Calculated properties

formula & space group & case & functional & remark & result & expt. \\
\hline
Ag2TeSe2 & Cmc21 & - & r2SCAN+rVV10 & - & elastic shear modulus 8 GPa; Young's modulus E 22 GPa & - \\
C$_{11}$H$_{14}$N$_2$O$_2$ & No. 15 & - & r2SCAN+rVV10 shifted to the HSE06 gap & - & real part of the refractive index at 589 nm with the electric field 19° off the a axis 1.60; real part of the refractive index for E ∥ b at 589 nm 1.60; refractive index at 13° from [001] at a wavelength of 589 nm 1.75 & - \\
ZrCo4Au & F-43m & - & r2SCAN meta-GGA & - & avg. Bader charge (Zr) 1.64 e; avg. Bader charge (Co) -0.19 e; avg. Bader charge (Au) -0.88 e & - \\
Ca5Zn2Bi & I4/mcm & - & r2SCAN meta-GGA & - & volume 30 Å^3/atom & - \\
ZnAl & No. 166 & - & r2SCAN meta-GGA & - & R(450 nm) 85 %; R(550 nm) 79 %; R(633 nm) 75 %; R(650 nm) 75 % & - \\
Ti$_5$Ge$_2$Sb$_2$ & No. 64 & - & r2SCAN meta-GGA & - & mean Bader atomic volume of titanium 11.6 Å³; mean Bader atomic volume of germanium 22.0 Å³; mean Bader atomic volume of antimony 30.1 Å³ & - \\
Ti$_8$PbGe$_3$ & No. 44 & - & HISS & doubtful: it includes the strain energy of another functional's geometry & E$_{mix}$ (ref. Ti$_2$Ge and Ti$_2$Pb, both P63/mmc) 27.39 meV atom⁻¹ & - \\
Ti$_4$MoCu & No. 123 & - & r2SCAN meta-GGA & - & magnetization 0.13 T; P(E$_F$) -14 % & - \\
SnCdS2 & Pmmm & - & rev-vdW-DF2 & - & electronic density of states near the Fermi level (within about 0.2 eV) 0.176 states/eV per atom; Fermi velocity averaged over the Fermi surface 7.417 10⁵ m/s & - \\
BaSrZnAs$_2$ & No. 36 & - & r2SCAN and r2SCAN+rVV10 & signs depend on the cell's orientation & r$_{33}$^el -0.95 pm/V; r$_{13}$^el -0.31 pm/V; r$_{51}$^el -0.31 pm/V; r$_{42}$^el 0.59 pm/V; r$_{23}$^el 0.60 pm/V & - \\
Y3RuBi & P21/m & - & r2SCAN+rVV10 & - & magnetization 0.016 T; P(E$_F$) 0.0 % & - \\
monoclinic HfO2 & P21/c & Sc on Hf's site next to interstitial Cu & HSE06 hybrid DFT & - & E$_{bind}$ (energy released on pairing) for (Sc$_{Hf}$-Cu$_{i}$)$^{+2}$ from Sc$_{Hf}^{-1}$ + Cu$_{i}^{+3}$ 1.19 eV; E$_{bind}$ (energy released on pairing) for (Sc$_{Hf}$-Cu$_{i}$)$^{+1}$ from Sc$_{Hf}^{-1}$ + Cu$_{i}^{+2}$ 0.90 eV; E$_{bind}$ (energy released on pairing) for (Sc$_{Hf}$-Cu$_{i}$)$^{0}$ from Sc$_{Hf}^{-1}$ + Cu$_{i}^{+1}$ 0.51 eV; E$_{bind}$ (energy released on pairing) for (Sc$_{Hf}$-Cu$_{i}$)$^{-2}$ from Sc$_{Hf}^{-1}$ + Cu$_{i}^{-1}$ 0.12 eV & - \\
Cr$_2$Ir$_3$Zn & No. 123 & - & r2SCAN meta-GGA & - & bulk modulus B$_0$ 233 GPa & - \\
Mg$_3$Ga$_2$Al$_3$ & No. 194 & - & r2SCAN meta-GGA & - & Ga 4s partial density of states at the Fermi level per eV per Ga atom 0.050; Ga 4p partial density of states at the Fermi level per eV per Ga atom 0.26; Al 3p partial density of states at the Fermi level per eV per Al atom 0.19 & - \\
BaP$_3$ & No. 12 & T = 600 K & r2SCAN meta-GGA & - & v$_{median}$ of heat carriers along the axis of smallest κ 1.8 km s⁻¹; median lifetime of phonons carrying heat along the worst-conducting direction 9.7 ps & - \\
CoFeTa$_4$O$_{12}$ & No. 65 & T = 600 K & r2SCAN+U & - & phononic part of the thermal conductivity for heat flow along the crystallographic a axis 3.4 W m-1 K-1; lattice thermal conductivity along [010] 3.4 W m-1 K-1; κ$_{ph}$ ∥ c 3.0 W m-1 K-1 & - \\
ZnNiCrO(PO$_4$)$_2$ & No. 62 & - & r2SCAN+U & - & shortest P–O bond length 1.51 Å; shortest Cr–O bond length 1.72 Å; shortest Ni–O bond length 1.98 Å; shortest Zn–O bond length 2.03 Å & - \\
Mn$_2$HfSe$_6$ & No. 12 & T = 300 K & r2SCAN+rVV10 & - & phononic part of the thermal conductivity for heat flow along the crystallographic a axis 2.5 W m-1 K-1; lattice thermal conductivity along [010] 12 W m-1 K-1; κ$_{ph}$ ∥ c 4.1 W m-1 K-1 & - \\
Ca2Pt4Ga3Sn & P-4m2 & - & r2SCAN meta-GGA & - & calcium electric field gradient (V$_{zz}$) 1.47 ×10²¹ V/m²; quadrupole asymmetry parameter for calcium 0.10; Ca quadrupolar coupling constant C$_Q$ (absolute value) 1.45 MHz; highest-frequency Ca NQR line 0.311 MHz; tin electric field gradient (V$_{zz}$) -10.7 ×10²¹ V/m²; quadrupole asymmetry parameter for tin 0.00 & - \\
SrHf(BO$_3$)$_2$ & No. 148 & - & r2SCAN meta-GGA & - & strongest infrared line wavenumber 1228 1/cm; absolute infrared intensity of the most intense band 6626 km/mol; infrared intensity sum 9958 km/mol; highest polar LO phonon frequency 1401 1/cm & - \\
Sr$_3$Mg$_4$Ag$_4$ & No. 71 & - & r2SCAN meta-GGA & - & imaginary part of the dielectric constant due to interband transitions at 0.5 eV 111; imaginary part of the dielectric constant due to interband transitions at 0.75 eV 67; imaginary part of the dielectric constant due to interband transitions at 1 eV 38; imaginary part of the dielectric constant due to interband transitions at 1.25 eV 26; imaginary part of the dielectric constant due to interband transitions at 1.5 eV 15; imaginary part of the dielectric constant due to interband transitions at 2 eV 7.6 & - \\
EuLuAuTe$_3$ & No. 11 & - & r2SCAN+rVV10 & - & magnetic moment 1.2 Bohr magnetons per atom & - \\
Bi$_6$Cu$_3$S$_{10}$I & No. 62 & - & vdW-DF2 & it relaxed far from the starting structure & volume 28 Å^3/atom & volume 23.98 Å³/atom (296 K, diffraction) \\
CaAl2Ge2O8 & P-3 & at 600 K & r2SCAN meta-GGA & - & ω at 50% κ$_{ph}$ accumulation 65 1/cm; ω at 90% κ$_{ph}$ accumulation 251 1/cm & - \\